Simulation summary

| Formula | Symmetry | Case | Theory | Remark | Result | measured |
|---|---|---|---|---|---|---|
| Ni12FeCr3 | P4/mmm | - | r²SCAN | - | magnetisation 0.97 T; spin polarisation at Fermi level 19 % | - |
| ZnMg2O3 | Cmc21 | V_O defect, 4a position with (x, y, z) = (0, 0.33, 0.89) | r2SCAN with HSE06 band edges | further charges may be stable | zero phonon line (hole capture at charge 0) 2.27 eV; relaxation energy (hole capture at charge 0) 1.11 eV; mean phonon energy (hole capture at charge 0) 41 meV; lower bound on the Huang Rhys factor (hole capture at charge 0) 27.1; classical barrier to nonradiative capture (hole capture at charge 0) 0.30 eV; emission peak if radiative (hole capture at charge 0) 1.15 eV | - |
| Ca2B2SiO7 | P-421m | - | HSE06+BSE | - | binding energy of the lowest direct exciton 0.806 eV; energy of the lowest bright exciton 7.053 eV; refractive index at 589 nm with excitons 1.782 | - |
| C12H8CoN2O6 | C2/c | - | r2SCAN+rVV10 | - | mean Bader basin volume (N) 9.1 Å³; mean Bader basin volume (H) 5.6 Å³; mean Bader basin volume (Co) 9.2 Å³; mean Bader basin volume (C) 9.4 Å³; mean Bader basin volume (O) 15.3 Å³ | - |
| AcGeSbO6 | P-31c | - | r²SCAN | - | calculated least direct gap with spin-orbit coupling 4.24 eV | - |
| Ag2CdSiS4 | I-42m | - | r2SCAN + SOC | - | undoped conductivity over relaxation time (a, 900 K) 0.0016 ×10¹⁸ per Ω m s; undoped conductivity over relaxation time (c, 900 K) 0.0011 ×10¹⁸ per Ω m s | - |
| AlB2-type chromium diboride | P6/mmm | - | optB88-vdW | - | bulk modulus 250 GPa | bulk modulus 240.2 GPa (single crystal, 300 K, rectangular parallelepiped resonance) |
| nickel metasilicate (NiSiO3) | C2/c | - | r²SCAN | - | formation energy -2.2 eV per atom | - |